First-principles data

FeNiTe2 (P-3m1)
functional: DFT (PBEsol)
a-axis lattice constant: 3.894 Å
length of lattice vector c: 5.218 Å
theoretical density: 8.958 g/cc
mean nearest-neighbour (NN) spacing: 2.578 Å
smallest first-neighbour distance of tellurium: 2.567 Å
longest Te–X distance (X = first-shell neighbor): 2.633 Å

ordered Ge0.125Si0.875C (#156)
functional: SevenNet-l3i5 (machine-learned potential)
formation energy from the elements: -0.18 eV/atom

RbBiCl2F2 (P21/m)
functional: r2SCAN+rVV10
theoretical density: 4.34 g/cc
E_coh: 3.51 eV/atom

BiSbSeTe2, two-dimensional structure
functional: DFT (r2SCAN)
formation energy from the elements: -0.25 eV/atom

HfWCN (#156)
functional: MACE-MPA-0 (machine-learned potential)
formation energy from the elements: -0.54 eV/atom

ScIr3C (#221)
functional: DFT (r2SCAN)
net spin moment: 0.00 μB/atom

Cs2(CN)(N3) (Pnma)
functional: DFT (r2SCAN)
theoretical density: 3.21 g/cc
signed distance to the hull of all other phases (positive above): 150 meV/atom
E_coh: 4.28 eV/atom

ordered InP0.5Sb0.5 (#156)
functional: rSCAN
calculated bandgap energy: 0.00 eV

Cs2RbI3 (P-3m1)
functional: PET-OMAD-S (machine-learned potential)
mean atomic volume: 44.2 Å3/atom

CsYbBr3 (P4/mbm)
functional: DFT (PBE)
theoretical density: 4.72 g/cc
signed distance to the hull of all other phases (positive above): -11 meV/atom
E_coh: 3.22 eV/atom

Rb2PtC2 (#164)
functional: DFT (r2SCAN)
formation energy from the elements: -0.16 eV/atom

KSnSb (#186)
functional: hybrid DFT (HSE06)
calculated min. direct gap: 0.78 eV

GdBiSb4 (#11)
functional: DFT (r2SCAN)
mean atomic volume: 31.2 Å3/atom

MgFeCo2 (#225)
functional: DFT (PBE)
net spin moment: 1.21 μB/atom

RbP3O8 (#1)
functional: DFT (r2SCAN)
calculated min. direct gap: 5.82 eV

VReRhGa (#216)
functional: phonons alone in r2SCAN, at 300 K
electron mean free path λ (300 K): 13.3 nm

TaAl3 (P4/mmm)
functional: EAM (force field)
remark: doubtful: it relaxed to a cell whose proportions differ from the given one's by over 8%
mean atomic volume: 17.2 Å3/atom
experiment: TaAl3 (I4/mmm): volume 15.75 Å³/atom (293 K, diffraction)

MoN (P63/mmc)
functional: DFT (r2SCAN)
formation energy from the elements: -0.31 eV/atom
experiment: MoN (phase not stated): formation enthalpy -70 kJ/mol, or -0.363 eV/atom

RbIBr2 (#62)
functional: r2SCAN+rVV10 with independent particles and HSE06's gap, where absorption reaches 1 per μm
remark: by direct transitions alone, 0.03 eV above the indirect gap
absorption onset (α = 1 μm⁻¹): 3.06 eV

KHg(CN)2I (#63)
functional: r2SCAN+rVV10
lowest zone-centre optical mode frequency: 33 cm-1
maximum zone-center phonon frequency with LO-TO splitting: 2240 cm-1

Be2(PO4)F (P21)
functional: DFT (r2SCAN)
signed distance to the hull of all other phases (positive above): 11 meV/atom

antifluorite Be2C, under an applied pressure of 15 GPa
functional: GW (G₀W₀@PBE)
calculated minimum direct band gap: 5.466 eV

monoclinic NaSbS2 (C2/c)
functional: r2SCAN+rVV10, averaged at 300 K
average hole effective mass: 0.35 m₀

LiBa2OsO6 (#225)
functional: DFT (r2SCAN)
formation energy from the elements: -2.25 eV/atom

GaAs:Zn ([Zn] = 10^20.7 cm⁻³, growth temperature 900 °C, anion share 0.9)
functional: VASP (PBEsol)
remark: in holes, at the solubility limit
log10 of the doping limit per cubic centimeter: 20.81

A15 V3Co, at the lattice parameters of V3Rh
functional: DFT (PBEsol)
lowest ω_opt(Γ) (< 0 if imaginary): 147.4 cm-1

KFeZnP2 (Cccm)
functional: r2SCAN linear response, mean field
mean-field Néel temperature T_N from linear-response theory: 2127 K

Na2ThSb2 (#164)
functional: r2SCAN+rVV10
theoretical density: 5.53 g/cc
signed distance to the hull of all other phases (positive above): 30 meV/atom
E_coh: 3.63 eV/atom

Bi2O2Se (#139)
functional: DFT (PBEsol)
lowest ω_opt(Γ) (< 0 if imaginary): 54.76 cm-1
lattice thermal conductivity (κ_xx + κ_yy + κ_zz)/3 at 300 K: 2.484 W m⁻¹ K⁻¹
κ_L perpendicular to c at 300 K: 3.022 W m⁻¹ K⁻¹
c-axis lattice thermal conductivity at 300 K: 1.407 W m⁻¹ K⁻¹
orientation-averaged phonon thermal conductivity at 300 K for isotopically pure material: 2.498 W m⁻¹ K⁻¹
experiment: thermal conductivity 1 W/(m K) (polycrystal, 295 K, measured total), thermal conductivity 1.74 W/(m K) (single crystal, in the basal plane, 300 K, frequency-domain thermoreflectance), thermal conductivity 0.92 W/(m K) (single crystal, along c, 300 K, frequency-domain thermoreflectance)

ordered Hf0.5Ti1.5N (010) surface (#38), 3.5 Å thick film
functional: rev-vdW-DF2
work function φ: 3.84 eV

Ba2N (#166), ε_biax = -1.2% in the (0001) plane
functional: revPBE
N(E) within ~0.2 eV of E_F: 0.612 states/eV per atom
average Fermi velocity: 2.837 10⁵ m/s

wurtzite BP (#186), ε_biax = +2% in the (0001) plane
functional: r2SCAN+D3(BJ)
lowest ω_opt(Γ) (< 0 if imaginary): 221.7 cm-1